Computed values

G0W0 with the Bethe-Salpeter equation (from r²SCAN) run on vacancy-ordered double perovskite Cs₂ZrBr₆ finished: theoretical G0W0+BSE optical gap = 3.78 eV, lowest G₀W₀-BSE excitation energy at Q = 0 = 3.80 eV, theoretical exciton binding energy included in the optical gap = 1.37 eV [measured: Cs2ZrBr6 (Fm-3m): optical gap = 3.76 eV (nanostructure, UV-visible absorption onset)]
DFT-PBE run on CaF2 (Fm-3m), at 8 GPa (remark: without LO-TO splitting) finished: highest Γ-point phonon frequency = 350 cm^-1 [measured: CaF2 (fluorite, Fm-3m) at ambient pressure: highest zone-centre phonon = 320 cm⁻¹ (Raman spectroscopy)]